DFT results

Formula  Symmetry  Case  expt.  Functional  Remark  Result
MgHf4TiNi6  Imm2  +1% biaxial strain in the (001) plane  -  DFT-r2SCAN  -  longest Ni bond length in the first coordination shell 3.280 Å; strain component in the direction normal to (001) -1.129 %
CoPdPt<sub>2</sub>  R3m  -  -  DFT-r2SCAN  -  magnetisation μ<sub>0M</sub> 0.65 T; electron spin polarisation at ε<sub>F</sub> -63 %
F<sub>5</sub>O<sub>7</sub>V<sub>6</sub>  P1  -  -  r2SCAN+U shifted to the HSE06 gap  -  refractive index n at 42° from [100] (λ = 589 nm) 1.83; n (λ = 589 nm, E at 52° to c) 2.21; principal refractive index at 589 nm (36° from b) 2.93
As<sub>2</sub>BaCa<sub>2</sub>  P-3m1  -  -  r2SCAN+rVV10  -  barium phonon band centre 78 cm⁻¹; calcium phonon band centre 176 cm⁻¹; arsenic phonon band centre 126 cm⁻¹
Ti4PdC2  Cmcm  -  -  DFT-r2SCAN  -  mean Bader charge on titanium atoms 1.48 e; mean Bader charge on palladium atoms -1.85 e; mean Bader charge on carbon atoms -2.04 e
AlCo<sub>6</sub>La<sub>12</sub>  Im-3  -  -  DFT-r2SCAN  -  magnitude of C<sub>Q</sub>(Co) 33.1 MHz; highest-frequency Co NQR line 7.10 MHz; electric field gradient V<sub>zz</sub> at Al 0.02 ×10²¹ V/m²
AuBaCu  P-6m2  -  -  DFT-r2SCAN  -  single-crystal elastic constant C11 85.9 GPa; single-crystal elastic constant C12 47.2 GPa; single-crystal elastic constant C13 34.6 GPa; single-crystal elastic constant C33 59.9 GPa; single-crystal elastic constant C44 23.8 GPa
Br<sub>4</sub>Cs<sub>2</sub>F<sub>2</sub>Rh  I4/mmm  -  -  DFT-HSE06  -  magnitude of the largest Rh magnetic moment within atomic spheres 0.63 μ_B
C<sub>3</sub>Cr<sub>4</sub>Fe<sub>3</sub>Zr<sub>2</sub>  C2/c  -  -  DFT-r2SCAN  -  shortest Cr–C distance 1.94 Å; shortest Zr–C distance 2.30 Å; shortest Fe–Fe distance 2.54 Å
tetragonal palladium(II) sulfide  -  Cd<sub>Pd</sub> (site 2 of 3), 1-in-16 replacement  -  rev-vdW-DF2  -  calculated energy separation between the highest filled and lowest empty states 0.020 eV
BaS<sub>4</sub>Sc<sub>2</sub>  Cmcm  -  -  r2SCAN + spin-orbit coupling  -  r2SCAN+SOC band gap 1.20 eV
Br<sub>3</sub>EuK  R-3  -  -  r2SCAN+rVV10 shifted to the HSE06 gap  -  direct absorption onset at α = 1 μm⁻¹ 3.91 eV; calculated absorption onset relative to the band gap 0.61 eV; direct absorption onset at α = 10 μm⁻¹ 3.96 eV; α<sub>dir</sub>(589 nm) 0.00 per μm; ideal solar conversion efficiency of a 0.5 micron thick PV cell without phonon-assisted absorption 0.4 %
CaCuO<sub>2</sub>  Cmcm  (001) slab, 7.7-Å-thick slab  -  DFT-HSE06  doubtful: it includes the strain energy of another functional's geometry  γ<sub>surf</sub> 0.77 J/m^2
Li<sub>2</sub>O<sub>4</sub>PdRb<sub>2</sub>  C2/m  -  -  DFT-r2SCAN  -  valence-band separation E<sub>v1</sub> − E<sub>v2</sub> 0.02 eV
Eu<sub>3</sub>F<sub>10</sub>Rb  Fm-3m  -  -  DFT-r2SCAN  -  band gap pressure coefficient 1.9 meV/GPa; calculated volume deformation potential of the band gap a<sub>V</sub> -0.17 eV; calculated logarithmic volume derivative of the minimum direct bandgap -0.32 eV; logarithmic derivative of the magnetic moment with respect to volume 0.04; bulk modulus −V(∂P/∂V) 87.4 GPa
Mo<sub>3</sub>W<sub>4</sub>  C2/m  -  -  DFT-r2SCAN  -  ΔH<sub>f</sub> 0.00 eV atom⁻¹
Cs<sub>2</sub>Se<sub>3</sub>V  Cmcm  -  -  r2SCAN+rVV10 shifted to the HSE06 gap  -  n (E ∥ a, λ = 589 nm) 2.55; n (E ∥ b, λ = 589 nm) 2.79; index of refraction along c at a wavelength of 589 nm 2.54
F<sub>6</sub>Ga<sub>2</sub>Mn  Pnma  -  -  r2SCAN+U  -  largest local moment 4.24 μ_B; magnetisation μ<sub>0M</sub> 0.00 T; energy of the lowest non-ferromagnetic order relative to the ferromagnetic state -2 meV per magnetic atom
monoclinic FeRuTe₄  No. 10  -  -  DFT-r2SCAN  -  single-crystal elastic constant C44 55.5 GPa; single-crystal elastic constant C55 99.5 GPa; single-crystal elastic constant C66 83.7 GPa; single-crystal elastic constant C15 2.8 GPa; single-crystal elastic constant C25 10.7 GPa; single-crystal elastic constant C35 -10.7 GPa
PbO  P-43m  -  PbO (phase not stated): density = 9.6 g/cm³, cohesive energy = 661.5 kJ/mol (298 K)  DFT-r2SCAN  -  density 8.48 g/cm³; cohesive energy (E<sub>coh</sub>) 4.00 eV atom⁻¹
Pd<sub>6</sub>VZn<sub>5</sub>  Cmmm  -  -  DFT-r2SCAN  -  V 3d PDOS at E<sub>F</sub> (states/eV/V atom) 1.18; Pd 4d PDOS at E<sub>F</sub> (states/eV/Pd atom) 0.13; Zn 3d PDOS at E<sub>F</sub> (states/eV/Zn atom) 0.007
CuMnO3  P-1  start: r²SCAN  -  G0W0@r2SCAN  -  exchange splitting of the conduction band minimum from G0W0 on top of r2SCAN 1.00 eV; valence band edge spin splitting (G0W0 on r2SCAN) 0.47 eV
Mn<sub>2</sub>(CO<sub>3</sub>)<sub>3</sub> (manganic carbonate)  P1  -  -  r2SCAN+U  -  single-crystal elastic constant C45 -3.2 GPa; single-crystal elastic constant C46 0.8 GPa; single-crystal elastic constant C56 -0.5 GPa
ordered ZnSe<sub>0.5</sub>S<sub>0.5</sub>  P-4m2  Ce<sub>Zn</sub>  -  r2SCAN with HSE06 band edges  -  (+2/+1) thermodynamic transition level above the valence band edge 0.01 eV; (+2/+1) thermodynamic transition level below the conduction band edge 2.75 eV; (+1/0) thermodynamic transition level above the valence band edge 2.58 eV; (+1/0) thermodynamic transition level below the conduction band edge 0.18 eV
a-ZrTaFe (atomic ratio Zr:Ta:Fe = 73:20:7)  -  -  -  DFT-r2SCAN  a learned potential made the glass; some cells are partly ordered  density 8.28 g/cm³
D022 TaPd3  I4/mmm  -  formation enthalpy = -144.4 kJ/mol (direct synthesis calorimetry at 1473 K)  revPBE  -  ΔH<sub>f</sub> -0.47 eV atom⁻¹
Hf4Ru5Zn  P4/mmm  -  -  vdW-DF3-opt2  -  density of states N(E) averaged over approximately E<sub>F</sub> ± 0.2 eV 0.354 states/eV per atom
Ca<sub>2</sub>GaNi<sub>3</sub>Si<sub>4</sub>  P-4m2  -  -  DFT-r2SCAN  -  imaginary part of the dielectric constant due to interband transitions at 3 eV 10; imaginary part of the dielectric constant due to interband transitions at 5 eV 7.8
MgIn3  Pm-3m  (110) surface, ending in MgIn over 2 In  -  DFT-r2SCAN  -  vacuum work function 3.78 eV
Ba<sub>2</sub>ZnN<sub>2</sub>(101) (I4/mmm)/GaAs(111)A (F-43m) junction, fit 4  -  -  -  r2SCAN+rVV10 with HSE06 band edges  -  valence band lineup (film measured from the substrate) -1.06 eV; conduction band lineup (film measured from the substrate) -1.18 eV
β-strontium imide  -  La<sub>Sr</sub>, under the most favorable growth conditions for the defect  -  r2SCAN with HSE06 band edges  -  ΔH<sub>f</sub> (E<sub>F</sub> = E<sub>VBM</sub> + E<sub>g</sub>/2) 0.06 eV
SrLa2Cr2O7  I4/mmm  -  -  r2SCAN+U and HSE06  -  total (electronic + ionic) dielectric constant 21.8